First-principles data

HSE06 + spin-orbit coupling run on junction between GaN and In0.1875Al0.3125Ga0.5N, coherently strained to (0001)-oriented GaN finished: electron barrier from the first layer into the second = -0.127 eV, calculated first layer's gap = 3.223 eV, calculated second layer's gap = 3.080 eV
r2SCAN with HSE06 band edges run on monoclinic Li2 O13 Ti6 [C2/m, No. 12], H(i) defect, in the growth environment that most promotes this defect finished: formation energy with Fermi level at valence band top (charge +1) = -2.49 eV, formation energy with Fermi level at valence band top (charge 0) = 1.43 eV, formation energy with Fermi level at valence band top (charge -1) = 5.86 eV
r2SCAN + spin-orbit coupling run on orthorhombic Ca1 N4 Ta2 [Cmcm, No. 63] finished: valence spin splitting = 0.00 meV, valence spin splitting coefficient α = 0.00 eV Å, conduction spin splitting = 0.00 meV, conduction spin splitting coefficient α = 0.00 eV Å
DFT (r2SCAN) run on CsCl-type LuHg [Pm-3m] finished: phonon-limited resistivity at 300 K = 20.0 μΩ cm
DFT (PBEsol) run on rhombohedral ordered In0.8Ga0.2P0.6Sb0.4 [R3m, No. 160] finished: lowest optical phonon at the zone centre (negative if imaginary) = 26.60 cm⁻¹
r2SCAN with HSE06 band edges run on BaAl4O7 [Pnma], interstitial O (remark: further charges may be stable) finished: unpaired electrons (charge +1) = 1, unpaired electrons (charge 0) = 0.00, unpaired electrons (charge -1) = 1, unpaired electrons (charge -2) = 0.00
DFT (LDA) run on Bi2Te3-type In2Te3, P = 1 GPa finished: volume = 28.6 Å³ per atom; vs experiment: In2Te3 (F-43m) at ambient pressure: volume 35.18 Å³/atom (diffraction)
DFT (r2SCAN) run on Sn2V2CGe3 [Pmm2] (remark: doubtful: it relaxed to a cell whose proportions differ from the given one's by over 8%; without LO-TO splitting) finished: highest zone-center phonon = 615 cm⁻¹
a photodiode's simulation (drift-diffusion, with HSE06's gap and carriers and r2SCAN's spectrum) run on tetragonal Al1 Cu1 Hg2 S4 [I-4, No. 82] finished: bandwidth-efficiency product = 0.00 GHz, quantum efficiency at 940 nm = 0.00 %
DFT (r2SCAN) run on hexagonal Al7 C3 N3 [P63mc, No. 186] finished: plasma frequency = 1.48 eV, rms Fermi velocity = 3.02 ×10⁵ m/s, resistivity times mean free path = 80.1 ×10⁻¹⁶ Ω m², lowest plasma frequency = 0.12 eV, highest plasma frequency = 1.81 eV, resistivity times mean free path along best axis = 53.5 ×10⁻¹⁶ Ω m²
DFT (r2SCAN) run on monoclinic Au2 Sb1 Zn1 [C2/m, No. 12] finished: mean Bader charge (Au) = -0.50 e, mean Bader charge (Zn) = 0.59 e, mean Bader charge (Sb) = 0.42 e
DFT (LDA) run on orthorhombic Br1 H3 Si1 [Pmn21, No. 31] finished: lowest optical phonon at the zone centre (negative if imaginary) = 47.59 cm⁻¹
hybrid DFT (HSE06) run on monoclinic Ba1 Ni1 O6 Pu1 [P21/c, No. 14] finished: calculated band gap = 2.19 eV
DFT (r2SCAN) run on ZrBeB [P63/mmc] finished: volume = 11.7 Å³ per atom
SevenNet-0 (machine-learned potential) run on trigonal ordered In0.5Ga0.5P0.25Sb0.75 [P3m1, No. 156], (0001) plane strained biaxially by -2.4% finished: volume = 29.9 Å³ per atom
DFT (r2SCAN) run on rhombohedral K1 S2 Yb1 [R-3m, No. 166], for T = 300 K finished: median free path (heat carriers) = 37 nm, median speed (heat carriers) = 2.0 km/s, median lifetime (heat carriers) = 20 ps
DFT (r2SCAN) run on monoclinic F18 Ge2 N1 Na1 O1 Ti2 [P21, No. 4] finished: magnetic moment = 0.00 μB per atom
DFT (r2SCAN) run on cubic Ge1 In1 Ni1 [F-43m, No. 216] finished: mean Bader basin volume (Ni) = 14.2 Å³, mean Bader basin volume (In) = 18.3 Å³, mean Bader basin volume (Ge) = 19.6 Å³
DFT (PBE) run on orthorhombic Eu1 Ga2 Se4 [Fddd, No. 70] finished: lattice constant a = 12.935 Å, lattice constant b = 21.487 Å, lattice constant c = 21.761 Å; vs experiment: a = 12.736, b = 21.336, c = 21.579 Å (diffraction, on the paper's own axes)
DFT (PBEsol) run on Cd2HgSeTe2 [Cm] finished: lowest optical phonon at the zone centre (negative if imaginary) = 26.78 cm⁻¹
DFT (r2SCAN) run on tetragonal Al2 In1 Mg9 [P4/mmm, No. 123] finished: elastic constant (C11) = 77.1 GPa, elastic constant (C12) = 33.3 GPa, elastic constant (C13) = 31.4 GPa, elastic constant (C33) = 77.8 GPa, elastic constant (C44) = 29.2 GPa, elastic constant (C66) = 29.8 GPa
HSE06 + spin-orbit coupling run on tetragonal Ge1 Te1 Th1 [I4/mmm, No. 139] finished: undoped carriers of each sign (300 K) = 2.4e+20 per cm³, undoped carriers of each sign (600 K) = 3.2e+20 per cm³, undoped carriers of each sign (900 K) = 4.2e+20 per cm³
DFT (r2SCAN) run on orthorhombic Mg1 S4 Ta2 [Imm2, No. 44] finished: vibrational free energy (50 K) = 46 meV/atom, vibrational free energy (100 K) = 44 meV/atom, vibrational free energy (200 K) = 32 meV/atom, vibrational free energy (298 K) = 11 meV/atom, vibrational free energy (600 K) = -94 meV/atom, vibrational free energy (1000 K) = -292 meV/atom
r2SCAN+rVV10 run on orthorhombic Mo3 Re1 S4 Se4 [Imm2, No. 44], W(Mo) defect (next to 4 S and 2 Se), site fraction 1/6 (remark: doubtful: the average over energy may be far from the value at the Fermi level itself, and can even change the other way) finished: density of states within about 0.4 eV of the Fermi level = 0.225 states/eV per atom
DFT (r2SCAN) run on Mg2Pt3Sn2 [R3m] finished: formation energy = -0.70 eV per atom
r2SCAN+rVV10 run on CaAl2(NH2)8 [Pc] finished: electrons per atom (filled shells, Al 3p) = 0.9, band centre from the valence band top (filled shells, Al 3p) = -3.29 eV, electrons per atom (filled shells, N 2p) = 4.5, band centre from the valence band top (filled shells, N 2p) = -3.21 eV, electrons per atom (filled shells, H 1s) = 0.4, band centre from the valence band top (filled shells, H 1s) = -5.75 eV
DFT (r2SCAN) run on monoclinic B4 Co1 Mn3 [Pm, No. 6] finished: volume = 8.2 Å³ per atom
r2SCAN+U run on CuFe2(AsO4)2(OH)2 [P-1] finished: mean on site force constant (Cu) = 230 N/m, mean on site force constant (Fe) = 261 N/m, mean on site force constant (H) = 265 N/m, mean on site force constant (As) = 753 N/m, mean on site force constant (O) = 296 N/m
DFT (LDA) run on monoclinic ordered Mg0.5Zn0.5Se [Cm, No. 8], Al(Zn) defect (site 1 of 2), +0.8% equibiaxial strain in (10-10) ∥ cubic {211}, replacing 1 in every 8 (remark: doubtful) finished: net spin moment of the cell = 0.001 μB, largest spin moment on one atom = 0.000 μB
DFT (r2SCAN) run on hexagonal H3 Nd1 O3 [P63/m, No. 176] (remark: 4f levels left out) finished: energy above hull = 0.0 meV/atom, density = 4.84 g/cm³; vs experiment: density 4.88 g/cm³
DFT (r2SCAN) run on monoclinic As1 Sc4 Se1 Te2 [P2/m, No. 10] finished: interband ε2 (3 eV) = 6.1, interband ε2 (5 eV) = 8.7
HSE06+BSE run on r-BN finished: binding energy of the lowest direct exciton = 0.833 eV, energy of the lowest bright exciton = 5.175 eV, refractive index at 589 nm with excitons = 2.208; vs experiment: BN (cubic, F-43m): refractive index 2.12; BN (hexagonal, P63/mmc): exciton binding energy 130 meV